Calculated properties

- Fe4BSb2 (space group I4/mcm, #140): r2SCAN meta-GGA (remark: the magnetic order is undecided) largest local moment 2.51 μB, net magnetization 1.12 T, unsigned degree of spin polarisation at E_F 53 %, E(lowest non-FM order) − E(FM) 0.0 meV per magnetic atom
- Mn3P (space group I4/mmm, #139): r2SCAN meta-GGA largest local moment 3.31 μB, net magnetization 0.34 T, unsigned degree of spin polarisation at E_F 35 %, E(lowest non-FM order) − E(FM) -183 meV per magnetic atom
- CaNi8F24 (space group Pm-3, #200): r2SCAN meta-GGA largest local moment 1.14 μB, net magnetization 0.30 T, unsigned degree of spin polarisation at E_F 100 %, E(lowest non-FM order) − E(FM) 19 meV per magnetic atom
- α-quartz-type FePO4: r2SCAN+U largest local moment 3.86 μB, net magnetization 0.00 T, E(lowest non-FM order) − E(FM) -16 meV per magnetic atom [lab value: FePO4 (Pnma): ordered moment 4.15 μB (for Fe, at 2 K, by neutron diffraction, on a powder)]